DFT results

Formula; Space group; System; Method; Remark; Result; experimental value
SrRhIrGa₂; I-4m2; 193Ir Mössbauer spectrum; DFT (r2SCAN); -; Ir Mössbauer shift δ (w.r.t. Ir metal) -0.14 mm/s; -
CeBr₃F; Pmma; -; hybrid DFT (HSE06); -; "computed smallest valence-to-conduction band separation at the same k-point 1.54 eV; computed band gap including spin-orbit coupling 1.48 eV"; -
Ca₂Rh₂In₃; C2/m; -; DFT (r2SCAN); -; "plasma frequency ωp 3.56 eV; Fermi velocity vF (rms) 5.07 ×10⁵ m/s; product of resistivity and mean free path 21.2 ×10⁻¹⁶ Ω m²; minimum plasma frequency 2.77 eV; largest intraband plasma frequency 4.37 eV; electrical resistivity times electron mean free path (ρ·λ) for transport along the best axis 14.9 ×10⁻¹⁶ Ω m²"; -
Cr₂FeB₂; P4/mbm; -; DFT (r2SCAN); -; maximum sphere-projected spin moment 2.40 Bohr magnetons; -
SrV₂O₆; C2/m; P = 4 GPa; DD-r2SCANH; -; computed minimum vertical band gap 4.701 eV; -
brannerite-type MgV₂O₆; -; -; r2SCAN+U; -; volume 11 Å³/atom; volume 11.28 Å³/atom (diffraction)
Ba₃SrCa₂Pd₃Ag₃; C2; -; DFT-PBEsol; -; volume 28 Å³/atom; -
NiAgRu6; P2/m; -; DFT-PBEsol; -; formation energy 0.2 eV per atom; -
CsMgAsCl₆; P312; -; r2SCAN+rVV10 shifted to the HSE06 gap; -; "refractive index at 589 nm (E ⊥ c) 1.90; index of refraction for c-polarized light (589 nm) 1.88"; -
Ni2GaSi; P63/mmc; -; AM05; -; computed bandgap 0.0 eV; -
Ba4BiTe2Br; I4/mmm; -; DFT-PBEsol; without LO-TO splitting; top zone-centre optical mode 105 cm⁻¹; -
Tl₂Ge₂O₇; P4₁2₁2; -; DFT (r2SCAN); -; formation energy -1.3 eV per atom; -
Zn₂In₂S₅; P6₃mc; electrons; HSE06 + spin-orbit coupling; -; "absolute Seebeck coefficient S(T = 600 K) at doping level N = 1e+18 cm⁻³ -387 μV/K; absolute Seebeck coefficient S(T = 600 K) at doping level N = 1e+19 cm⁻³ -196 μV/K; absolute Seebeck coefficient S(T = 600 K) at doping level N = 1e+20 cm⁻³ -59 μV/K"; -
MgGa2O4; Cmcm; on the lattice of MgAl2O4; DFT-PBEsol; -; "lowest zone-center optical phonon frequency (negative if imaginary) 72.92 cm⁻¹; average ε∞ 3.973; zero-frequency electronic refractive index (directional average) 1.993"; unstrained MgGa2O4 (spinel, Fd-3m): refractive index 1.869 (single crystal, at 800 nm, ellipsometry)
LiBiF₄; I4₁/amd; -; hybrid DFT (HSE06); -; conduction-band effective mass 1.01 m₀; -
InGa₃O₆; Cm; electrons; r2SCAN + spin-orbit coupling; -; "maximum PF/τ at 300 K 2.1 ×10¹⁰ W/(m K² s); maximum PF/τ at 600 K 5.7 ×10¹⁰ W/(m K² s); maximum PF/τ at 900 K 10 ×10¹⁰ W/(m K² s)"; -
Y₂In₂SeS₃; P3m1; -; hybrid DFT (HSE06); -; "computed smallest valence-to-conduction band separation at the same k-point 2.41 eV; computed band gap including spin-orbit coupling 1.31 eV"; -
Zr₆GaBi; Pm-3; -; DFT (r2SCAN); -; DOS(EF) (with SOC) 0.87 per eV per atom; -
NaPr2(SO4)2F3; C2/c; -; DFT (r2SCAN); -; "2p orbital population per F atom (occupied states) 5.6; DOS-weighted average of E − E_VBM over occupied F 2p states -2.54 eV"; -
RaTcF6; R-3m; -; DFT (r2SCAN); -; "4d orbital population per Tc atom (occupied states) 4.5; DOS-weighted average of E − E_VBM over occupied Tc 4d states -3.40 eV; 2p orbital population per F atom (occupied states) 5.6; DOS-weighted average of E − E_VBM over occupied F 2p states -4.18 eV"; -
C₃₀H₂₂Co₂N₄O₁₀; P-1; -; r2SCAN+rVV10; -; "zz component of the Co electric-field-gradient tensor in its principal axis system -8.94 ×10²¹ V/m²; EFG asymmetry (Co) 0.79; absolute value of eQV_zz/h at the cobalt nucleus 90.8 MHz; Co NQR frequency ν_NQR (highest line) 18.1 MHz"; -
Tl₃In₅S₈; Cc; -; DD-RSH-CAM with spin-orbit coupling; -; computed bandgap 2.3 eV; -
BaPd₃Cu₂(0001); P6/mmm; terminated by half a plane of BaCu₂, with 3 Pd beneath; DFT (r2SCAN); -; work function 3.0 eV; -
C₁₂H₁₆N₂NiO₈; P-1; -; r2SCAN+rVV10; -; "E_above_hull 135 meV/atom; cohesive energy Ec 4.83 eV per atom; mass density 1.90 g/cm^3"; -
Gd₂Si₂O₇; C2/m; temperature: 300; Boltzmann equation in the hybrid HSE06; without scattering by spins; "average κL at 300 K (HSE06, BTE) 7.16 W/mK; HSE06-BTE phonon thermal conductivity at 300 K, minimised over all directions 5.01 W/mK; κL,max/κL,min at 300 K (HSE06, BTE) 1.84"; -
InHgGaF6; P312; -; PET-MAD-S 1.6 (machine-learned potential); -; formation energy -2.2 eV per atom; -
rutile-type TaO₂; -; (110) biaxial strain, ε = -1.2%; DFT (r2SCAN); -; "unit-cell edge length a 4.955 Å; unit-cell parameter c 2.818 Å; mass density 10.22 g/cm^3; mean nearest-neighbour distance 1.989 Å; distance from oxygen to the closest atom in its first coordination shell 1.975 Å; longest O–X distance (X = first-shell neighbor) 2.079 Å"; unstrained TaO2 (tetragonal, P42/mnm): a = 4.709, c = 3.065 Å, density 10 g/cm³ (298 K)
Ba₂AsN₂; C2/m; -; r2SCAN+rVV10; -; "E_above_hull 85 meV/atom; cohesive energy Ec 4.31 eV per atom; mass density 4.62 g/cm^3"; -
Ca₂Ir; I4/mcm; -; DFT (r2SCAN); -; formation energy -0.3 eV per atom; -
RuCuGa₂; P4/mmm; in the unit cell of RuIrGa₂; hybrid DFT (HSE06); doubtful; ⟨vF⟩ 8.742 10⁵ m/s; -
Fe2Co9Pd; P3m1; -; DFT (r2SCAN); doubtful: it includes the strain energy of another functional's geometry; formation energy 0.1 eV per atom; -
Y₆MgFe₂; Immm; -; DFT (r2SCAN); -; "plasma frequency ωp 1.66 eV; Fermi velocity vF (rms) 1.67 ×10⁵ m/s; product of resistivity and mean free path 32.7 ×10⁻¹⁶ Ω m²; minimum plasma frequency 1.38 eV; largest intraband plasma frequency 2.04 eV; electrical resistivity times electron mean free path (ρ·λ) for transport along the best axis 23.4 ×10⁻¹⁶ Ω m²"; -